Simulation summary

When delafossite silver indium oxide (+1.2% strain applied along the [1-100] axis) is calculated with PET-OMat-S (machine-learned potential) (remark: without LO-TO splitting), the highest zone-center phonon frequency is 560 cm-1. Measurements on unstrained AgInO2 (3-layer polytype, R-3m) find a highest zone-centre phonon of 614 cm⁻¹ (powder, Raman).

When Ba3InRuIrO9 (P63mc) is calculated with r²SCAN (remark: without LO-TO splitting), the highest zone-center phonon frequency is 775 cm-1.

When rhombohedral MoNb$_{4}$ (R-3m, #166) is calculated with GGA-PBEsol (remark: without LO-TO splitting), the highest zone-center phonon frequency is 224 cm-1.

We ran PET-OMAD-S (machine-learned potential) on trigonal BiRh$_{3}$Zn$_{2}$ (P-3m1, #164) (remark: without LO-TO splitting) and found that its highest zone-center phonon frequency is 191 cm-1.

We ran r2SCAN+U on orthorhombic GaInMnO$_{4}$ (Imma, #74) (remark: without LO-TO splitting) and found that its highest zone-center phonon frequency is 670 cm-1.

We ran r²SCAN on wurtzite magnesium selenide (P6$_{3}$mc, #186) (+1% biaxial strain parallel to (0001)) (remark: without LO-TO splitting) and found that its highest zone-center phonon frequency is 289 cm-1.

We ran r²SCAN on tetragonal NiOSSr (P4/nmm, #129) (remark: without LO-TO splitting) and found that its highest zone-center phonon frequency is 400 cm-1.

When orthorhombic Mo$_{2}$Si$_{6}$Zr (C222, #21) is calculated with PET-MAD-S 1.6 (machine-learned potential) (remark: without LO-TO splitting), the highest zone-center phonon frequency is 415 cm-1.

We ran GGA-PBEsol on Ti2Pd2GeSi (R3m) (-1.2% biaxial strain in the (0001) plane) (remark: without LO-TO splitting) and found that its highest zone-center phonon frequency is 319 cm-1.

We ran SevenNet-l3i5 (machine-learned potential) on In3AlAs2Sb2 (Cmm2) (+0.5% uniaxial strain along [010]) (remark: without LO-TO splitting) and found that its highest zone-center phonon frequency is 309 cm-1.

When L12 AlZr$_{3}$ is calculated with r²SCAN (remark: without LO-TO splitting), the highest zone-center phonon frequency is 244 cm-1.

When tetragonal HfIrRuSi$_{2}$ (I-4m2, #119) is calculated with HISS (remark: without LO-TO splitting), the highest zone-center phonon frequency is 571 cm-1.